{"formula": "Rh3Th7 (D102, P63mc, Z = 2)", "source": "experimental", "unit-cell volume": "547.9 Å³, or 27.39 Å³ per atom"}
{"formula": "MnTe (P63/mmc, Z = 2, polycrystal, 4 K, neutron powder diffraction)", "source": "experimental", "unit-cell volume": "97.71 Å³, or 24.43 Å³ per atom"}
{"formula": "SiBH3CNCl5 (P21/m, Z = 2, 100 K, diffraction)", "source": "experimental", "unit-cell volume": "435.2 Å³, or 18.13 Å³ per atom"}
{"formula": "Tl3AgI5 (P-62c, Z = 4, diffraction)", "source": "experimental", "unit-cell volume": "1276 Å³, or 35.44 Å³ per atom"}
{"formula": "Ag3SbS3 (pyrargyrite, R3c, hexagonal axes, Z = 6)", "source": "experimental", "unit-cell volume": "924.8 Å³, or 22.02 Å³ per atom"}
{"formula": "C8H11F2IN (P-1, Z = 2, 293 K, diffraction)", "source": "experimental", "unit-cell volume": "473.6 Å³, or 10.30 Å³ per atom"}
{"formula": "C6H6PO5N (Fdd2, 304 atoms per cell, 295 K, diffraction)", "source": "experimental", "unit-cell volume": "3019 Å³, or 9.93 Å³ per atom"}
{"formula": "CaMn3V4O12 (Im-3, 40 atoms per cell, powder, X-ray diffraction)", "source": "experimental", "unit-cell volume": "406.6 Å³, or 10.16 Å³ per atom"}